Computed values

Q: What does a Pourbaix diagram (r2SCAN, with tabulated energies of ions and oxides) give for barium manganate(V) (Ba3Mn2O8) in R-3m (pH: 7)?
A: The driving force to decompose in water at pH 7 and 1.23 V is 0.22 eV per atom, the share of its atoms other than O and H that dissolve or leave as gas at pH 7 and 1.23 V is 55 % and the volume of the solids with oxygen that it turns into at pH 7 and 1.23 V, over its own is 0.3.